DFT results

crystal & symmetry & lab value & theory & result \\
\hline
Hf3Fe2Ru & P4/mmm & - & r2SCAN & T$_{MF}$ 494 K; Weiss constant θ 246 K \\
NiV$_{2}$O$_{6}$ & #38 & NiV2O6 (P-1): Curie-Weiss temperature 6.8 K (for Ni, from a Curie–Weiss fit, on a polycrystal) & r2SCAN+U & T$_{MF}$ 7.1 K; Weiss constant θ -5.7 K \\
V$_{6}$SnSb & #38 & - & r2SCAN & T$_{MF}$ 605 K; Weiss constant θ -898 K \\
VF$_{4}$ & #12 & - & r2SCAN+U+rVV10 & T$_{MF}$ 40 K; Weiss constant θ 40 K \\
Bi$_{3}$MnS$_{6}$ & #11 & - & r2SCAN & T$_{MF}$ 225 K; Weiss constant θ 23 K; magnon bandwidth W 45 meV; maximum magnon propagation speed 9.5 km s⁻¹ \\